Gold
Ionization energy: 890 kJ/mol

Mercury
Ionization energy: 1007 kJ/mol

Thallium
Ionization energy: 589 kJ/mol

Lead
Ionization energy: 716 kJ/mol

Bismuth
Ionization energy: 703 kJ/mol

Polonium
Ionization energy: 812 kJ/mol

Astatine
Ionization energy: 899 kJ/mol

Radon
Ionization energy: 1037 kJ/mol

Francium
Ionization energy: 393 kJ/mol

Radium
Ionization energy: 509 kJ/mol